Calculated properties

Formula, Space group, System, Theory, Result, observed
Bi2 O2 Se1, No. 139, +1.5% uniaxial strain parallel to [001], PBEsol, lowest zone-center optical phonon frequency (negative if imaginary) 52.26 cm^-1; average lattice thermal conductivity at room temperature 2.505 W/mK; c-axis phonon thermal conductivity κph at room temperature 1.258 W/mK; isotropic average of the lattice thermal conductivity tensor at room temperature in the absence of isotopic disorder 2.518 W/mK, "unstrained Bi2 O2 Se1 (I4/mmm): thermal conductivity = 1 W/(m K) (polycrystal, 295 K, measured total); unstrained Bi2 O2 Se1 (I4/mmm): thermal conductivity = 0.92 W/(m K) (single crystal, along c, 300 K, frequency-domain thermoreflectance)"
Ru1 S1 Sb1, No. 14, Br atom occupying a S lattice site, r2SCAN with HSE06 band edges, "no-phonon line energy for hole trapping by the defect in charge state 0 0.97 eV; dFC (hole capture, initial charge state 0) 0.18 eV; mean phonon energy Eph for capture of a hole by the 0 charge state 30 meV; lower bound to the Huang-Rhys S factor for hole capture at a centre in charge state 0 6.2; classical NMP hole-capture barrier (initial charge state 0) 0.84 eV; luminescence band maximum for radiative capture of a hole by the defect with charge 0 0.79 eV", -
Pb1 Te1, No. 194, "uniaxial [112̄0] strain of +1.6%, laterally clamped", HSE06, calculated energy band gap 0.38 eV, "unstrained Pb1 Te1 (Fm-3m): band gap = 0.29 eV (powder, diffuse reflectance)"
Nb2 Ni3 Si1, No. 166, -, r2SCAN, ΔHf -0.51 eV per atom, -
Ca1 Cu2 Ge2, No. 129, -, r2SCAN, real dielectric function ε1(633 nm) -10; imaginary relative permittivity (2nk) at 633 nm 7.9, -
Mn2 O13 P4, No. 14, -, r2SCAN+U, magnetic moment per atom 0.00 μB/atom, -
Ga1 I5 Na4, No. 12, -, B3PW91, calculated energy band gap 4.27 eV, -
CrO, Cccm, at 300 K, r2SCAN+U, lattice component of thermal conductivity (κl) 50 W/mK; isotopically pure κph 51 W/mK; lattice thermal conductivity including grain-boundary scattering (100 nm grains) 25 W/mK; lattice component of thermal diffusivity 18 mm²/s; CV per unit volume 2.71 MJ/(m³ K); anharmonic phonon line width in % of frequency (heat-capacity-weighted average) 0.76, -
Ac2 H4 S2 Sr1, No. 139, -, r2SCAN+D3(BJ)-ATM, static dielectric constant ε0 13.0, -
Cu4 S1 Se1 Te2, No. 121, -, r2SCAN, CIELAB lightness L* 87; CIELAB red-green coordinate a* -5; b* 72; colour coordinate C* (CIELAB) 72, -
Mn1 Mo1 O6 Pb2, No. 87, -, PBEsol+DMFT, largest long-lived d-shell local moment in the paramagnetic state 4.550 Bohr magnetons; largest instantaneous d-shell moment m_inst 4.601 Bohr magnetons, -
La2 Mn1 S6 V1, No. 14, -, HSE06, calculated energy band gap 0.67 eV, -
Ce1 Na1 Pb2 Te4, No. 10, -, r2SCAN+rVV10, μ_Ce 1.05 Bohr magnetons, -
Al1 Ga1, No. 12, -, r2SCAN, C46 -4.0 GPa, -
Y4HfZn5, P4/mmm, -, r2SCAN, Fermi-level density of states 0.83 per eV per atom, -
P-3m1 Ge2As2Te5(0001) on Fmmm Cs2P3(111), -, -, r2SCAN+rVV10, ideal work of separation (W_sep) 0.31 J m-2; shortest nearest-neighbour distance across the interface 3.74 Å; potential step due to the interface dipole 1.74 eV, -